orthorhombic yttrium oxyorthogermanate (Y₂GeO₅) [Pnma], mobile holes (h⁺) by HSE06 + SOC => thermopower at room temperature for a doping level of 1e+18 cm⁻³ 768 μV/K, thermopower at room temperature for a doping level of 1e+19 cm⁻³ 570 μV/K, thermopower at room temperature for a doping level of 1e+20 cm⁻³ 371 μV/K, thermopower at room temperature for a doping level of 1e+21 cm⁻³ 169 μV/K
triclinic platinum(IV) pyrophosphate (PtP₂O₇) [P1̄] by DFT (r2SCAN) => C24 -1.9 GPa, C25 24.2 GPa, C26 -23.7 GPa, C34 2.8 GPa, C35 -4.4 GPa, C36 -30.1 GPa
KLi3Ta4O12 [Im-3] by DD-r2SCANH => theoretical E_gap 4.94 eV
tetragonal Ga₂ZnTa [P4/mmm] by DFT (r2SCAN) => Zn NQCC (absolute value) 13.6 MHz, highest NQR transition frequency for Zn 4.07 MHz, principal component of the electric field gradient at the gallium site 8.12 ×10²¹ V/m², EFG asymmetry (Ga) 0.35, Ga NQCC (absolute value) 33.6 MHz, highest NQR transition frequency for Ga 17.1 MHz
rock-salt AgCl [Fm-3m], Co substituting for Ag, 1 in 16 by HISS (remark: doubtful) => theoretical largest gap near EF 1.523 eV [measured: undoped AgCl (Fm-3m): band gap = 3.0 eV]
orthorhombic Sr₄N₂S [Pnma] by DFT (r2SCAN) => average volume per atom 22.7 Å3/atom
monoclinic IrBrCl₃ [Cc] by r2SCAN+rVV10 => density of states at the Fermi energy 0.31 per eV per atom
hexagonal MnZrGe [P6̄2m] by DFT (r2SCAN) => density of electronic states g(E) within roughly 0.2 eV on either side of the Fermi level 0.368 states/eV per atom, spin polarization around the Fermi energy 40.87 %, highest spin moment of any atom 3.213 Bohr magnetons